Ca3PbS4 (P4/mmm), under 6 GPa pressure by r2SCAN -> V/N 22.2 A^3/atom
ScCuP2 (P4/nmm) by r2SCAN -> mean Sc Bader volume 10.3 Å3, mean Cu Bader volume 11.3 Å3, mean P Bader volume 19.2 Å3
VWMoMn (F-43m), Ti substituting for V, 1 in 8 by LDA+U (remark: doubtful: the moment doesn't fit the electron count, so bands are partly filled on this k-mesh) -> cell spin magnetic moment 9.65 μ_B, largest local spin magnetic moment μ_spin 3.405 μ_B
BaMgS2 (Pnma) by r²SCAN+rVV10 -> effective electron mass in the b direction 0.35 mₑ, electron effective mass along c 0.53 mₑ, electron effective mass along [100] 0.86 mₑ
MgIn2VF6 (Fm-3m) by r²SCAN+U -> average spin moment m_s per V site including the moments it induces 3 μ_B
Rb2Hg3Te2 (C2/m) by r²SCAN+rVV10 -> m_h at 5° to [100] 0.62 mₑ, m_h* along b 2.3 mₑ, valence-band hole effective mass at an angle of 5° to the reciprocal axis c* 6.8 mₑ
φ-AgIn2 by SevenNet-0 (machine-learned potential) -> V/N 23.6 A^3/atom; vs experiment: volume = 22.17 Å³/atom (diffraction)
CuNbO3 (R-3c) by r2SCAN -> pressure coefficient of the band gap dE_g/dP 3.6 meV/GPa, calculated ∂E_g/∂(ln V) -0.82 eV, calculated rate of change of the minimum vertical gap with the natural logarithm of volume -0.99 eV, bulk modulus (K) 227 GPa
α-ZnP2 by r2SCAN -> electron–LO-phonon coupling constant α_e 0.254, stabilisation energy of the electron polaron 8.3 meV, electron-polaron mass m_pol 1.1 mₑ, Fröhlich polaron coupling constant for holes 0.158, hole-polaron binding energy E_b 5.2 meV, polaron-renormalized hole effective mass 0.55 mₑ
TiPt5Ga (P4/mmm) by PBEsol with spin–orbit coupling -> Drude plasma frequency 3.6 eV, rms Fermi velocity 0.45 ×10⁶ m/s, D(E_F) including both spins 0.39 per eV per atom, total e–ph coupling constant 0.18, transport electron-phonon coupling constant 0.19, phonon energy at which the cumulative transport electron-phonon coupling reaches half its total 13 meV
TiRu2Si (Fm-3m), uniaxial [110] strain of +1% by PBEsol -> average DOS within approximately ±0.2 eV of the Fermi level 0.035 states/eV per atom, energy relative to the unstrained structure 1.312 meV atom⁻¹, uniaxial tensile stress (negative in compression) 3.427 GPa
sillenite Bi12SiO20 by r2SCAN -> rms vibrational amplitude of bismuth along a single axis at T = 0 K 0.034 Å, rms vibrational amplitude of silicon along a single axis at T = 0 K 0.046 Å, rms vibrational amplitude of oxygen along a single axis at T = 0 K 0.063 Å
Si(110) covered by TiNb3O6(10-11) by r²SCAN+rVV10 with HSE06 band edges -> valence band offset E_v(TiNb3O6) − E_v(Si) -0.785 eV, conduction band offset E_c(TiNb3O6) − E_c(Si) -0.553 eV
K2W2O7 (P2_1/c) by r2SCAN -> calculated density 5.78 g/cc, energy above the convex hull of competing phases -20 meV atom⁻¹, cohesion energy 5.81 eV/atom
InSb2S4Cl (C2/m), at 300 K by r²SCAN+rVV10 -> median velocity of phonons carrying heat along the worst-conducting direction 1.4 km s⁻¹, median lifetime of heat-carrying phonons along the direction of lowest thermal conductivity 18 ps
HgInF6 (P-1) by r²SCAN shifted to the HSE06 gap -> refractive index n at 53° from [010] (λ = 589 nm) 1.32, 589 nm refractive index along an indicatrix axis inclined at 27° to a 1.96, refractive index at 22° from [001] at a wavelength of 589 nm 2.60
Rb3ThNp2S6 (C2/m) by r²SCAN+rVV10 -> first-neighbor distance r(Th–S) 2.82 Å, first-neighbor distance r(Np–S) 2.84 Å, first-neighbor distance r(Rb–S) 3.30 Å
Ca2BN2Br (R-3m) by r2SCAN -> first-neighbor distance r(B–N) 1.34 Å, first-neighbor distance r(Ca–N) 2.36 Å, first-neighbor distance r(Ca–Br) 3.12 Å
Cs3NiF7 (P4/mbm), (100) face, top layer Cs, then F, from the bulk band edges by r²SCAN+U -> CBM depth below vacuum 4.77 eV
MoPtAl (Cmmm) by PBEsol -> average DOS within approximately ±0.2 eV of the Fermi level 0.495 states/eV per atom, Hill shear modulus 59.30 GPa, Young's modulus (Voigt–Reuss–Hill average) 162.7 GPa, polycrystalline Poisson's ratio ν (Hill average) 0.372, longitudinal sound velocity v_l (polycrystalline) 4.978 km s⁻¹, isotropic aggregate V_S 2.247 km s⁻¹
3C-SiC (F-43m), Cl on C's site by HSE06 -> total magnetization for charge state q = +3 0 μ_B, total magnetization for charge state q = +2 1 μ_B, total magnetization for charge state q = +1 0 μ_B
CaAg2S2 (P-3m1) by HSE06 -> calculated minimum direct energy gap 1.87 eV, calculated E_g (with SOC) 1.83 eV
RbPrO2 (R-3m) by r2SCAN (remark: 4f levels left out) -> calculated energy gap 3.82 eV
La3Bi2Se (Immm) by r2SCAN -> bulk modulus B 56 GPa
K2NaInH6 (Fm-3m) by r2SCAN -> ΔE(VB1–VB2) 1.46 eV
WCr4 (I4/m) by HSE06 -> calculated energy gap 0.00 eV
SrCaTc2O8 (I-4) by r2SCAN -> DOS effective mass m_d* of the conduction band 2.6 mₑ, effective DOS N_c (T = 300 K) 1.1e+20 per cm³, CB1–CB2 separation within the CBM spin channel 0.38 eV, opposite-spin CB edge relative to the overall CB minimum 0.07 eV, hole effective mass 7.4 mₑ, m*_DOS,h 9.8 mₑ
Ge3O4 (P42/mbc), Cl on O's site, site 8g at 0.33 0.83 0.25 by r²SCAN with HSE06 band edges -> ZPL energy for hole capture by the 0 charge state 2.22 eV, relaxation energy for hole capture in charge state 0 0.69 eV, mean phonon energy ħω for hole capture at q = 0 41 meV, Huang–Rhys factor S (lower bound, hole capture, q = 0) 16.9, classical barrier for nonradiative hole capture in charge state 0 0.83 eV, emission maximum assuming radiative hole capture by a center of charge 0 1.52 eV
Dy2O3 (P-3m1) by the Bethe-Salpeter equation (on r²SCAN's bands) -> E_b^BSE (lowest singlet exciton) 0.581 eV, singlet–triplet energy gap ΔE_ST 228.8 meV, first bright exciton's oscillator strength in its most strongly absorbed polarisation 1.66 per nm³, total oscillator strength density of the lowest-lying bright exciton 0.55 per nm³, offset above S_1 of the lowest singlet exciton that is not optically dark 42 meV, energy offset ΔE of the lowest optically bright exciton from the lowest singlet state 42 meV
Sr2Ga7Si (P-4m2) by r2SCAN -> Ga–Ga nearest-neighbor distance 2.52 Å, first-neighbor distance r(Ga–Si) 2.60 Å, first-neighbor distance r(Sr–Ga) 3.40 Å
ZrTiMn3Ni (R3) by r2SCAN -> maximum magnetic moment on an individual atom 3.18 μ_B, μ_0M_s 0.41 T, abs(P(E_F)) 14 %
Ba2Zn3InGe4 (P-4m2) by r2SCAN -> Ba 5d PDOS at E_F (states/eV/Ba atom) 0.14, Zn 3d PDOS at E_F (states/eV/Zn atom) 0.010, In 5s PDOS at E_F (states/eV/In atom) 0.096, In 5p PDOS at E_F (states/eV/In atom) 0.080, Ge 4s PDOS at E_F (states/eV/Ge atom) 0.029, Ge 4p PDOS at E_F (states/eV/Ge atom) 0.31